DFT results

| Formula | Space group | System | measured | Method | Remark | Result |
|---|---|---|---|---|---|---|
| Al4 Pd1 Si1 | I4_1/amd | neutral v_Al, 48-atom cell, chemical potentials of the pure elements | - | BEEF-vdW | doubtful: it includes the strain energy of another functional's geometry | formation energy 0.9 eV |
| ZrI2Cl | Amm2 | - | - | r2SCAN+rVV10 | - | electron effective mass 1.50 m_e |
| wadeite (K2ZrSi3O9) | - | hole carriers | - | r2SCAN + SOC | The holes are so heavy that they may hop rather than move in bands, which the calculation assumes | highest power factor over relaxation time (300 K) 14 ×10¹⁰ W/(m K² s); highest power factor over relaxation time (600 K) 20 ×10¹⁰ W/(m K² s); highest power factor over relaxation time (900 K) 21 ×10¹⁰ W/(m K² s) |
| wurtzite-stannite Cu2CdSiS4 | - | Si_Cu, growth conditions most conducive to defect formation | - | r2SCAN with HSE06 band edges | - | formation energy with Fermi level at valence band top (charge -3) 9.87 eV |
| Cr2 Mg1 O8 Sr1 | P-3m1 | negative charge carriers (e⁻) | - | r2SCAN + SOC | The electrons are so heavy that they may hop rather than move in bands, which the calculation assumes | Seebeck coefficient at 300 K (doping 1e+18 per cm³) -792 μV/K; Seebeck coefficient at 300 K (doping 1e+19 per cm³) -594 μV/K; Seebeck coefficient at 300 K (doping 1e+20 per cm³) -396 μV/K; Seebeck coefficient at 300 K (doping 1e+21 per cm³) -197 μV/K |
| Bi1 K1 Li6 O6 | R-3m | negative charge carriers (e⁻) | - | r2SCAN + SOC | - | highest power factor over relaxation time (300 K) 3.0 ×10¹⁰ W/(m K² s); highest power factor over relaxation time (600 K) 7.9 ×10¹⁰ W/(m K² s); highest power factor over relaxation time (900 K) 13 ×10¹⁰ W/(m K² s) |
| ScNb3Mn4Be4 | Pmm2 | (101) surface | - | r2SCAN | - | surface energy 2.1 J/m2 |
| BaSr4Ca | P4/mmm | (101) surface, 13.3 Å film | - | PBEsol | - | surface energy 0.4 J/m2 |
| ordered Ge2.5Si3.5As | P3m1 | temperature: 300 | - | Boltzmann equation in the hybrid HSE06+D3 | - | mean lattice thermal conductivity at 300 K by the Boltzmann equation in HSE06 47.37 W/(m K); lattice thermal conductivity in its worst direction at 300 K by the Boltzmann equation in HSE06 7.61 W/(m K); ratio of the best direction's lattice thermal conductivity to the worst's at 300 K by the Boltzmann equation in HSE06 8.84; mean width of the phonons, as a share of their frequency, at 300 K by the Boltzmann equation in HSE06 0.25 %; share of the lattice thermal conductivity that is tunnelling between modes at 300 K by the Boltzmann equation in HSE06 0.17 % |
| Ni2 Pd1 Pt5 | P1 | - | - | r2SCAN | - | magnetic moment 0.5 μB/atom |
| Al1 O6 Te1 Y1 | P-31c | v_Te, growth conditions most conducive to defect formation | - | r2SCAN with HSE06 band edges | - | formation energy with Fermi level at valence band top (charge -5) 26.53 eV; formation energy with Fermi level at valence band top (charge -6) 31.62 eV |
| Ge1 Re3 | I4/mmm | - | - | r2SCAN | - | volume 15 Å³/atom |
| hcp Sc | P63/mmc | - | bulk modulus 56.7 GPa (α, hcp, 300 K) | BEEF-vdW | - | bulk modulus 53 GPa |
| Ba6IrPd | C2/m | 193Ir Mössbauer spectrum | - | r2SCAN+rVV10 | - | isomer shift against Ir metal (Ir) 3.12 mm/s |
| Li4RhGeO6 | C2 | - | - | r2SCAN | - | energy above hull 2 meV/atom; cohesive energy 4.58 eV/atom; density 4.76 g/cm³ |
| As1 In1 Te1 Zn1 | R3m | - | - | HSEsol | - | theoretical least direct gap 0.97 eV; theoretical band gap with spin-orbit coupling 0.76 eV; density 5.71 g/cm³; energy above competing phases 14 meV/atom |
| N4 Pu1 U3 | Cmmm | - | - | r2SCAN | - | states at Fermi level with spin-orbit coupling 0.80 per eV per atom |
| As2 Ba1 Ca1 Mg1 | Cmc2_1 | hole carriers | - | HSE06 + SOC | - | Seebeck coefficient at 600 K (doping 1e+18 per cm³) 508 μV/K; Seebeck coefficient at 600 K (doping 1e+19 per cm³) 313 μV/K; Seebeck coefficient at 600 K (doping 1e+20 per cm³) 147 μV/K; Seebeck coefficient at 600 K (doping 1e+21 per cm³) 55 μV/K |
| Al1 Br6 Rb1 | P1 | - | - | r2SCAN+rVV10 | - | field gradient Vzz (Rb) -2.15 ×10²¹ V/m²; field gradient's asymmetry (Rb) 0.67; quadrupole coupling size (Rb) 6.93 MHz; highest NQR line (Rb) 3.72 MHz; field gradient Vzz (Al) -0.35 ×10²¹ V/m²; field gradient's asymmetry (Al) 0.35 |
| amorphous LaAlO3 | - | interstitial Na, mean over sites | - | HSE06 | this method failed its lab check; a learned potential made the glass | transition level above valence band (+1/0) 4.72 eV; transition level below conduction band (+1/0) 0.54 eV |
| Ba2 Bi1 S5 Sb1 | Cmc2_1 | - | - | r2SCAN + SOC | The undoped crystal's own electrons and holes change the coefficient by 10 μV/K or more up to 10²⁰ per cm³ at 300 K, up to 10²⁰ at 600 K and up to 10²⁰ at 900 K, and the second set's often at heavier doping and lower temperature too. Those values hang on the gap, and on giving electrons and holes the same relaxation time. r2SCAN can close a real gap. HSE06 gives these bands a gap of 0.22 eV | undoped Seebeck coefficient (a, 600 K) -21 μV/K; undoped Seebeck coefficient (a, 900 K) -41 μV/K; undoped Seebeck coefficient (b, 300 K) -156 μV/K; undoped Seebeck coefficient (b, 600 K) -157 μV/K; undoped Seebeck coefficient (b, 900 K) -149 μV/K |
| C1 Ge1 Mn2 Sc2 Si1 | Cm | (010) slab, C1 Ge1 Mn2 Sc2 Si1 termination above C1 Ge1 Mn2 Sc2 Si1 | - | r2SCAN | - | tensile surface stress averaged over directions 0.5 N/m |
| Ba2TlSbO6 | I4/m | at 12 GPa | - | LDA | - | lowest optical phonon at the zone centre (negative if imaginary) 75.19 cm⁻¹ |
| Cu2 Mg1 | P6_3/mmc | - | Cu2 Mg1 (Fd-3m): formation enthalpy -34.79 kJ/mol (powder, solution calorimetry in liquid aluminium) | r2SCAN | - | formation energy -0.1 eV/atom |